InTa3Bi5 in P6/mmm, on the lattice of InTi3Bi5
functional: HSE06
calculated band-gap energy: 0.0 eV

monoclinic SnMgAg₂STe₃ in Cc, at the lattice parameters of Ag₂CdSnSTe₃
functional: mBJ
calculated band-gap energy: 0.5 eV

orthorhombic K₄IBrCl₂F₄ in Amm2
functional: PBEsol
calculated band-gap energy: 1.9 eV

Ca4Sb2S in I-42d
functional: HSE06
calculated band-gap energy: 1.7 eV

MgGa2S4 in C2/c
functional: B3LYP
calculated band-gap energy: 3.3 eV

tetragonal HfCu₂Bi₂O₄S₂ in I4/mmm
functional: r2SCAN
calculated band-gap energy: 0.8 eV

CuYTe2 in I-42d
functional: LDA
calculated band-gap energy: 1.1 eV
experimental value: CuYTe2 (low-temperature trigonal, P-3m1): band gap 0.6 eV (ceramic)

hexagonal Pb₃ZnLa₅ in P6₃/mcm
functional: r2SCAN
calculated band-gap energy: 0.0 eV